Q: What does r²SCAN+rVV10 give for Ga1 Ge3 Ru4 (#146)?
A: The total magnetic moment per atom is 0.00 Bohr magnetons per atom.

Q: What does PBEsol give for YAuCuSi2 (I-4m2)?
A: The c<sub>33</sub> is 235.5 GPa, the c<sub>44</sub> is 83.82 GPa, the direction-averaged Drude plasma frequency is 4.532 eV, the unscreened plasma energy in the basal plane is 4.717 eV, the ω<sub>p</sub> ∥ c is 4.139 eV and the directionally averaged resistivity–mean free path product is 19.73 10⁻¹⁶ Ω m².

Task: estimate the a thermal average over PBEsol's bands (fitted to HSE06's, with spin-orbit coupling) result for Be1 Cd3 Se4 (#215).
Answer: conductivity effective mass of holes from the HSE06 band structure 1.212 m_0

Task: estimate the r2SCAN result for the (311) surface of murdochite-type Ni6MnO8 (Fm-3m) (remark: may be polar).
Answer: surface energy 1.74 J m-2

Q: What does HSE06 + spin-orbit coupling give for the Ga<sub>0.625</sub>In<sub>0.375</sub>As/Ga<sub>0.0625</sub>In<sub>0.9375</sub>P heterojunction on InP(001)?
A: The CBO (Ga0.0625In0.9375P relative to Ga0.625In0.375As) is 0.300 eV, the VBO (Ga0.625In0.375As relative to Ga0.0625In0.9375P) is 0.463 eV, the theoretical band gap E<sub>g</sub> of Ga0.625In0.375As is 0.602 eV and the theoretical band gap E<sub>g</sub> of Ga0.0625In0.9375P is 1.365 eV.

Task: estimate the r2SCAN result for AlB2-type MnB<sub>2</sub> (#191).
Answer: largest atom-resolved magnetic moment 2.90 Bohr magnetons, magnetization 0.00 T, absolute value of the spin polarization at E<sub>F</sub> 0.00 % and energy advantage of parallel spin alignment over the best alternative arrangement -212 meV per magnetic atom
In experiments on it, the ordered moment is 2.6 μB (powder, for Mn, neutron diffraction) and the saturation moment per atom is 0.0833 μB (AlB2 type, bulk magnetic measurements).

Task: estimate the r2SCAN result for Ag1 Cu2 Ga2 Zn2 (#12).
Answer: magnitude of C<sub>Q</sub>(Ga) 18.0 MHz and frequency of the uppermost Ga NQR line 9.11 MHz

Q: What does HSE06 give for C<sub>6</sub>H<sub>4</sub>F<sub>3</sub>N (#19)?
A: The theoretical min. direct gap is 4.70 eV and the theoretical E<sub>gap</sub> with SO coupling is 4.68 eV.

Q: What does PBEsol give for Cd1 Cl6 Cs1 In1 (#149)?
A: The lowest optical phonon frequency at Γ (imaginary shown as negative) is 45.03 cm^-1, the one-third of the trace of the high-frequency dielectric tensor is 2.792, the mean long-wavelength refractive index is 1.671 and the birefringence (n<sub>e</sub> − n<sub>o</sub>) is -0.105.

Q: What does r2SCAN give for a dilute solid solution of iron in Ni3 Sn4 (#12) (remark: it replaces Ni; with a chemical potential of -0.42 eV for the replaced atom)?
A: The enthalpy of dissolution of the solute from its elemental form is 0.58 eV.

Task: estimate the r2SCAN result for Fe4 P4 Ta5 (#87).
Answer: Fermi-level DOS including spin-orbit effects 0.48 per eV per atom and cohesive energy with SOC 6.02 eV atom⁻¹

Task: estimate the r²SCAN+rVV10 result for BaSrCa2Se4 (P2/m).
Answer: electron effective mass m* 0.44 m_0

Task: estimate the r2SCAN result for the (01-11) face of O2 Se1 Yb2 (#164) (O termination above Yb).
Answer: Δz of surface O (positive away from the slab center) -0.15 Å

Q: What does r2SCAN give for Ag3 F3 Mo1 O3 (#146) (remark: signs depend on the cell's orientation)?
A: The frequency-doubling coefficient d<sub>33</sub> is -8.26 pm/V, the frequency-doubling coefficient d<sub>31</sub> is 5.04 pm/V, the frequency-doubling coefficient d<sub>22</sub> is -3.99 pm/V and the frequency-doubling coefficient d<sub>11</sub> is 2.99 pm/V.

Task: estimate the r²SCAN+rVV10 result for In1 Si1 Te3 (#12).
Answer: formation energy from the elements -0.29 eV atom⁻¹

Task: estimate the HSE06 result for C3 Cd2 (#12).
Answer: theoretical energy gap 0.91 eV